Computed values

[r2SCAN] ScNi4Cd [F-43m]: density = 8.23 g/cm³, energy above competing phases = -60 meV/atom, cohesive energy = 4.30 eV/atom, states at Fermi level = 0.62 per eV per atom
[HSE06, with the vacuum from r2SCAN+rVV10] Tl3OBr [P6_3/mmc], (10-10)-oriented surface: surface ionisation energy by HSE06 = 5.03 eV, surface electron affinity by HSE06 at the most stable face = 3.25 eV
[r2SCAN+D3(BJ)] VOCl [Pmmn], two-dimensional crystal, 1L nanosheet: cleavage energy = 0.3 J/m2
[LDA] TiSiC2 [P3m1] (remark: doubtful): mean electron effective mass = 0.24 m_e
[r2SCAN] TaNb2Ge [P42/mmc]: net magnetic moment = 0.0 μB/atom
[r2SCAN] Ca2MnAs2 [Ibam]: density = 3.94 g/cm³, energy above competing phases = -37 meV/atom, cohesive energy = 3.80 eV/atom
[vdW-DF3-opt2] NaLiS [P4/nmm]: computed band gap = 3.1 eV
[PET-OMAD-S (machine-learned potential)] fcc Ti, under biaxial strain of +1.6% in the (111) plane: volume = 17 Å³/atom; vs expt.: unstrained Ti (P63/mmc): volume = 17.64 Å³/atom (diffraction)
[PBE] Ho3Au4 [R-3]: formation energy = -0.9 eV/atom
[r2SCAN+rVV10] PbNb6Se8 [P-3]: volume = 20 Å³/atom
[r2SCAN+U] CeYSc2O6 [Pmn2_1]: volume = 13 Å³/atom
[r2SCAN] Li3Cu2P2 [R-3m]: net magnetic moment = 0.0 μB/atom
[r2SCAN+rVV10] LaOS [C2/m]: net magnetic moment = 0.0 μB/atom
[HSEsol] SrCaTe2 [P4/mmm] (remark: doubtful: it includes the strain energy of another functional's geometry): energy of mixing from SrTe and CaTe in the Fm-3m structure = 22.16 meV/atom
[r2SCAN] VMoCr2Ge [R3m]: bulk modulus = 163 GPa
[r2SCAN] Heusler Co2MnGa [Fm-3m]: net magnetic moment = 1.1 μB/atom; vs expt.: saturation moment per atom = 1 μB (L21 full Heusler, single crystal, SQUID magnetometry)
[r2SCAN+rVV10, for the best-conducting or the mean polarisation] NbPd2 [Immm]: energy of the lowest plasmon for the best-conducting or the mean polarisation = 10.69 eV
[HSE06@PBE] cubic K3Sb: computed band gap = 1.4 eV; vs expt.: band gap = 1.4 eV (cubic, p-type photocathode)
[r2SCAN] Nb4C3 [Pm-3m]: share of sunlight that a flat surface absorbs = 43 %, plasmonic quality −ε1/ε2 at 633 nm = 0.00, reflectance at 633 nm = 47 %, contrast of the reflectance between polarisations at 633 nm = 0 points, ratio of the second-greatest to the greatest of the three principal plasma energies = 1
[PBEsol] BiPO4 [C2]: formation energy = -2.0 eV/atom; vs expt.: BiPO4 (monoclinic, P21/c): formation enthalpy = -1173 kJ/mol
[r2SCAN+rVV10] Si(OH)F3 [Pc]: formation energy = -2.7 eV/atom
[PBEsol] La2CoGaO6 [R-3]: Debye mean of the sound speeds = 2.75 km/s, highest sound speed in any direction = 6.58 km/s, lowest sound speed in any direction = 1.56 km/s, acoustic impedance of a polycrystal = 43.7 MRayl, least lattice thermal conductivity at 300 K by Cahill's model = 1.04 W/(m K)
[r2SCAN] Th3Fe4Ge4 [I4/mmm]: volume = 19 Å³/atom
[SCAN] ZrTiN2 [R-3m]: density of states within about 0.2 eV of the Fermi level = 0.392 states/eV per atom, mean Fermi velocity = 6.841 10⁵ m/s
[PBEsol] TiWCuAl [F-43m]: lowest optical phonon at the zone centre (negative if imaginary) = 160.2 cm⁻¹, electron-phonon coupling constant λ = 0.308, electrons' mean free path at 300 K = 3.215 nm
[r2SCAN] Ta3Ru2Ga [P4/mmm] (remark: without LO-TO splitting): highest zone-center phonon frequency = 220 cm-1
[PBEsol] O3-NaRhO2, under biaxial strain of -1.5% in the (0001) plane: computed band gap = 1.3 eV; vs expt.: unstrained NaRhO2 (R-3m): band gap = 1.8 eV (298 K, UV-vis diffuse reflectance)
[r2SCAN] RbScO2 [P6_3/mmc]: density = 4.61 g/cm³, energy above competing phases = -27 meV/atom, cohesive energy = 5.55 eV/atom
[r2SCAN+rVV10] AgSnF6 [P-1]: formation energy = -2.2 eV/atom
[PBEsol] AlBAs2 [P-4m2]: elastic constant C33 = 188.4 GPa, elastic constant C44 = 72.56 GPa, Poisson's ratio (Hill average) = 0.235, Vickers hardness (empirical estimate) = 9.286 GPa, longitudinal speed of sound in a polycrystal = 6.416 km/s, transverse speed of sound in a polycrystal = 3.774 km/s
[HSE06] BaSrI3 [Cmc2_1]: computed least direct gap = 0.94 eV
[PBE] C15 LaNi2 [Fd-3m], under biaxial strain of +1.5% in the (111) plane: lowest optical phonon at the zone centre (negative if imaginary) = 91.57 cm⁻¹